Calculated properties

crystal & symmetry & system & method & remark & result & experiment \\
\hline
RuNi3Cu4 & Cmm2, #35 & - & DFT (PBEsol) & - & electronic DOS in a window of about ±0.2 eV centered on the Fermi energy 1.214 states/eV per atom; spin polarization near the Fermi level -28.29 %; maximum local spin moment 0.324 μ_B & - \\
Pd2CuSn & I4/mmm, #139 & -3% equibiaxial strain in (010) & DFT (r2SCAN) & - & V/N 15.2 Å³/atom & - \\
Ba6AsTe2I3 & C2/m, #12 & - & r²SCAN+rVV10 & - & average Bader charge of Ba 1.29 e; average Bader charge of As -1.97 e; average Bader charge of Te -1.51 e; average Bader charge of I -0.92 e & - \\
Mg2NbPd3 & P4/mmm, #123 & - & optB86b-vdW & - & frequency of the lowest Γ-point optical mode (negative values denote imaginary frequencies) 83.86 cm⁻¹ & - \\
C20H14ClNO4 & P-1, #2 & - & r²SCAN+rVV10 shifted to the HSE06 gap & - & long-wavelength refractive index 1.85; high-frequency relative permittivity 3.41; refractive index n (λ = 589 nm) 1.92; Δn(λ → ∞) 0.334; Δn(589 nm) 0.421; Abbe number 13 & - \\
lutetium monosilicide/silicon(001) interface, with Li segregated at the interface & - & - & DFT (r2SCAN) & - & interfacial energy σ 0.96 J/m^2 & - \\
Tm2S3 & Ia-3 & - & DFT (r2SCAN) & - & minimum thulium–sulfur bond distance d_min 2.69 Å & - \\
Ba2SrIn2 & P-3m1, #164 & - & DFT (r2SCAN) & - & volume-normalised absorption cross-section of a small spherical particle in water over 400–700 nm 33 μm²/μm³; volume-normalised absorption cross-section of a small spherical particle in water over 700–1350 nm 6.2 μm²/μm³ & - \\
SrTiO3 & Amm2 & - & DFT (LDA) & doubtful & V/N 11.5 Å³/atom & SrTiO3 (Pm-3m): volume = 11.91 Å³/atom (diffraction) \\
Mg9InSn2 & P4/mmm, #123 & - & DFT (r2SCAN) & - & imaginary dielectric function ε2 (interband only) at 3 eV 11; imaginary dielectric function ε2 (interband only) at 5 eV 1.6 & - \\
SmRhSn & P-62m, #189 & - & DFT (r2SCAN) & - & minimum rhodium–tin bond distance d_min 2.76 Å; minimum samarium–rhodium bond distance d_min 3.02 Å & - \\
Mo2Ru4IrAl & R-3m & - & DFT (PBEsol) & - & stiffness matrix element C33 478.1 GPa; stiffness matrix element C44 114.9 GPa; ν (Hill average) 0.294; longitudinal sound velocity vl (polycrystalline) 6.193 km s⁻¹; vt (polycrystal) 3.347 km s⁻¹; Debye temperature from elastic constants 460.6 K & - \\